Re5V3 (P4/mmm) by PET-OMat-S (machine-learned potential) → K_0 285 GPa
AuRh4La2Sb3 (P-4m2) by r²SCAN → K_0 127 GPa
Pd7MgSi2 (I4/mmm) by r²SCAN → K_0 161 GPa
KNO2 (P21/c) by r²SCAN → K_0 14 GPa
Zn4Y (Cmcm) by r²SCAN → K_0 85 GPa
h-MnHoO3 by BLYP → K_0 148 GPa
Cr4OF11 (C2) by r²SCAN+U → K_0 50 GPa
AlCr2C MAX phase by LAK → K_0 134 GPa; vs measured: bulk modulus 138 GPa (polycrystal, ultrasonic speeds of sound)